Computed values

Calculations on TlU2O6 (Cmme) with r2SCAN meta-GGA yield a largest local moment of 0.86 Bohr magnetons and a magnetization of 0.08 T.

With r2SCAN+rVV10, we obtain for Sc2TeI2 (R-3m) a magnetization M of 0.0 μ_B/atom.

Calculations on CoGe (Pm-3m) with r2SCAN meta-GGA yield a magnetization M of 0.5 μ_B/atom.

Measurements on PdBi2 (I4/mmm) find a volume of 24.46 Å³/atom (diffraction). Calculations on PdBi2 (Fm-3m) with r2SCAN meta-GGA yield an average volume per atom of 26 Å3/atom.

In experiments on unstrained CdS (cubic, F-43m), the density is 4.82 g/cm³. In experiments on unstrained CdS (zincblende, F-43m), a = 5.82 Å (300 K). Calculations on zinc-blende CdS (F-43m) (-0.75% biaxial strain in the (111) plane) with DFT (PBEsol) yield a unit-cell edge length a of 5.818 Å, a calculated density of 4.873 g/cm³, a mean nearest-neighbour distance of 2.519 Å, a shortest Cd–X distance (X in the first shell) of 2.519 Å, a longest Cd bond length in the first coordination shell of 2.521 Å and a perpendicular strain ε⊥ along the (111) normal of 0.636 %.

With r2SCAN meta-GGA, we obtain for HfO2: the (−111) surface of monoclinic HfO2 with 1 N and 3 H added, and 2 O removed, structure b3605b an E − E_initial of -2.31 eV.

With HSE06 hybrid DFT, we obtain for InSn2Cl5 (P21/c) a computed direct band gap of 3.27 eV.

With GW (G0W0@PBE), we obtain for InScAsCl (R3m) (P = 8 GPa) a computed lowest direct band-gap energy E_dir of 1.617 eV.

With r2SCAN+rVV10, we obtain for RbScHf2O6 (P3m1) a calculated density of 7.63 g/cm³, an energy above the lowest-energy combination of other phases of 136 meV/atom and a cohesive energy of 6.97 eV/atom.

With Boltzmann equation in PET-MAD, on a structure that the potential relaxed and DFT didn't, we obtain for ZnGa2TiN4 (P-42m) (temperature: 300) a coherence fraction κC/κL at 300 K (MLIP, BTE) of 0.0 %, a 4ph share of the total scattering rate of heat-carrying phonons at 300 K (phonon BTE with an ML potential) of 4 % and a phonon mean free path at which the normalized cumulative κL reaches 0.5 (BTE with an MLFF, T = 300 K) of 250.4 nm.

Experimentally, WMoS2Se2 (alloy, P63/mmc) has an optical gap of 1.74 eV (nanostructure, UV-Vis absorbance). With HSE03, we obtain for a vanadium dopant on a molybdenum site (site 2 of 2) in WMoS2Se2 (Pm) (1 in every 4 substituted) (remark: doubtful) a computed maximum gap around the Fermi energy of 0.737 eV, a cell spin magnetic moment of 0.250 Bohr magnetons and a largest single-site spin moment (m_max) of 0.297 Bohr magnetons.

In experiments on RbIO4 (I41/a), the density is 3.918 g/cm³ (289 K). Calculations on scheelite-type RbIO4 with DFT (PBE) yield a calculated density of 3.69 g/cm³, an energy above the lowest-energy combination of other phases of 91 meV/atom and a cohesive energy of 3.11 eV/atom.

Calculations on MoTcF7 (Cmmm) with r2SCAN+U yield a formation energy from the elements of -2.5 eV/atom.

With PBE+D3(BJ), we obtain for a 2D form of FeS (P4/nmm) (3 monolayers) (remark: doubtful) a WF of 4.8 eV.

With PET-MAD-S 1.6+D3(BJ) (machine-learned potential), we obtain for a sheet of In2O2ClBr (Pmm2) (1 layer) a cleavage energy of 0.2 J m-2.

With DFT (PBEsol), we obtain for Rb2BrF (P4/mmm) an average volume per atom of 33 Å3/atom.

With DFT (PBE), we obtain for YCuP2 (P4/nmm) a computed electronic band gap of 0.0 eV.

Experiment gives unstrained ZnO (P63mc) a thermal conductivity of 54 W/(m K) (single crystal, along c, 300 K). Experiment gives unstrained ZnO (hexagonal, P63mc) a thermal conductivity of 54 W/(m K) (300 K, mean over crystal axes). Experiment gives unstrained ZnO (wurtzite, P63mc) a thermal conductivity of 60 W/(m K) (in the basal plane). Calculations on ZnO (+2% [0001] uniaxial strain) with DFT (PBEsol) yield a frequency of the lowest Γ-point optical mode (negative values denote imaginary frequencies) of 93.73 cm^-1, a lattice thermal conductivity at 300 K, averaged over x, y and z of 47.96 W/m-K, a κL perpendicular to c at 300 K of 45.13 W/m-K, a lattice contribution to the c-axis thermal conductivity at 300 K of 53.61 W/m-K and a directionally averaged lattice thermal conductivity at 300 K without isotope scattering of 53.13 W/m-K.

Experiment gives KBF4 (orthorhombic, Pnma) a density of 2.505 g/cm³ (298 K). Calculations on KBF4 (P6222) with DFT (PBE) yield a calculated density of 1.81 g/cm³, an energy above the lowest-energy combination of other phases of 8 meV/atom and a cohesive energy of 4.98 eV/atom.

With DFT (PBEsol), we obtain for YSe (Fm-3m) (lattice parameters set to YS values) (remark: doubtful) a ρ(300 K) of 16 μΩ-cm.

With r2SCAN meta-GGA, we obtain for LiSbP2Se6 (P21) (remark: without LO-TO splitting) an ω_max(Γ) of 519 cm^-1.

When LiGaTe2 (chalcopyrite, I-42d) at ambient pressure is measured, the band gap is 2.31 eV. With HSE06@PBE, we obtain for chalcopyrite LiGaTe2 (I-42d) (at 0.5 GPa) a computed electronic band gap of 2.4 eV.

Calculations on Rb2AgNbS4 (Pccm) with r2SCAN+rVV10 yield a calculated density of 3.72 g/cm³ and a cohesive energy of 4.14 eV/atom.

Calculations on Heusler Ru2TiAl with r2SCAN meta-GGA yield a minimum over directions of the r2SCAN phonon-limited resistivity ρ at 300 K of 23.12 μΩ-cm, a ρ_max/ρ_min over crystal directions in r2SCAN of 1, a Ziman resistivity ρe-ph at T = 77 K (r²SCAN) of 2.65 μΩ-cm, a temperature coefficient of the phonon-limited resistivity at 300 K in r2SCAN of 0.38 % per K, an electron momentum relaxation time at 300 K (Drude model) of 8.9 fs and a plasma energy ħω_p (r2SCAN) of 4.87 eV.

Calculations on Mg7Zr3As4Se6 (R-3m) with r2SCAN+rVV10 yield a calculated density of 4.94 g/cm³, an energy above the lowest-energy combination of other phases of 21 meV/atom, a cohesive energy of 4.29 eV/atom and a total DOS at the Fermi energy of 0.13 per eV per atom.

With vdW-DF3-opt2, we obtain for La2PBr2 (R-3m) an E_exfol of 13.6 meV Å⁻².

With r2SCAN+U, we obtain for SrYMnFeO6 (Pc) a largest local moment of 3.91 Bohr magnetons, a magnetization of 0.00 T and an energy of the lowest non-ferromagnetic order relative to the ferromagnetic state of -5 meV per magnetic atom.

Calculations on a 2D form of 1T-SnSe2 (layer number N = 1) with DFT-LDA yield a cleavage energy of 0.2 J m-2.

In experiments on unstrained AlP (cubic, F-43m), the smallest direct gap is 3.6 eV (4.2 K, at Γ point). Calculations on AlP (R-3m) (lattice parameters set to GaP values) with SCAN yield a computed lowest direct band-gap energy E_dir of 0.993 eV.

Calculations on NaIn (Fd-3m) (+2.4% biaxial strain in the (001) plane, other dimensions held) with DFT (PBEsol) (remark: doubtful) yield a ρ(300 K) of 32 μΩ-cm.

With r2SCAN+rVV10, we obtain for Ra2LaI2Br5 (P21/m) a static εr of 9.

With r2SCAN meta-GGA, we obtain for Zn2SnO4 (P4122) a modulus of rigidity (G) of 65 GPa and an E of 172 GPa.